With r²SCAN, we obtain for Ba2Zn15Al2 (space group R-3m) an electric field gradient Vzz at Ba of 1.00 ×10²¹ V/m², a quadrupole asymmetry parameter for barium of 0.00, a Ba NQCC (absolute value) of 5.71 MHz, a highest ν_NQR(Ba) of 2.85 MHz, an electric field gradient Vzz at Al of -1.69 ×10²¹ V/m² and a quadrupole asymmetry parameter for aluminum of 0.00.

With r²SCAN, we obtain for TlNi₂S₂ (space group I4/mmm) a theoretical density of 6.97 g/cm^3.

Calculations on Mg10Si3O14F4 (space group Pnnm) with r²SCAN yield a compression modulus of 153 GPa.

With HSE, we obtain for ordered TaGe₀.₂₅Si₁.₇₅ (space group P4mm) an atomic volume of 14.7 A^3/atom.

With r²SCAN, we obtain for SrCuGe3 (space group I4mm) a softest optical mode frequency at q = 0 (negative if unstable) of 98.06 cm⁻¹.

Calculations on Be2(BO3)F (space group R-3c) with r²SCAN yield an ab-plane effective electron mass of 0.70 mₑ and an electron effective mass along c of 0.49 mₑ.

With r2SCAN+rVV10 with HSE06 band edges, we obtain for Al(100) on a NaI(100) substrate (remark: this method failed a lab check: a barrier's change between two metals on one substrate) a Schottky barrier height for electrons of 2.37 eV and a Schottky barrier height for holes of 2.10 eV.

With r2SCAN+rVV10, we obtain for CsKCaBr4 (space group I4mm) a K NQCC (absolute value) of 0.975 MHz, a highest ν_NQR(K) of 0.488 MHz, an electric field gradient Vzz at Ca of -0.49 ×10²¹ V/m², a quadrupole asymmetry parameter for calcium of 0.00, a Ca NQCC (absolute value) of 0.483 MHz and a highest ν_NQR(Ca) of 0.104 MHz.

With r2SCAN+rVV10, we obtain for Ag₂HgGeTeSe₃(111) surface (space group Cm) an E_surf of 0.39 J/m².

Calculations on SrCa₂WN₄ (space group Pbca) with r²SCAN yield an atomic volume of 16.7 A^3/atom. Experimentally, it has a volume of 16.82 Å³/atom (diffraction).

Calculations on KAlF4 (space group P4/mbm) with r²SCAN yield an ab-plane hole mass of 11 mₑ and an effective mass of holes in the c direction of 4.4 mₑ.

With r²SCAN, we obtain for Cs₂GaCl₅ (space group I4mm) a ΔEf of -1.88 eV atom⁻¹.

Calculations on Hf₂AlSi₃ (space group Amm2) with r²SCAN yield an absorptive part ε2 of the interband dielectric function averaged from 800 to 2500 nm of 28.

With r²SCAN, we obtain for Ag₃Bi (space group P6₃/mmc) a calculated band gap of 0.00 eV.

Calculations on CuFeGaRhO₅ (space group P3m1) with HSE06+D3 (remark: the magnetic order is undecided) yield a largest site-resolved magnetic moment of 3.68 μ_B, a magnetic polarization J of 0.00 T and an energy change from FM to the most stable non-FM ordering of -335 meV per magnetic atom.

With r²SCAN, we obtain for P on Si's site next to interstitial O in 4H-SiC (space group P63mc) a metastable (+/0) thermodynamic transition level above the valence band edge of 2.47 eV and a metastable (0/−) thermodynamic transition level above the valence band edge of 1.15 eV.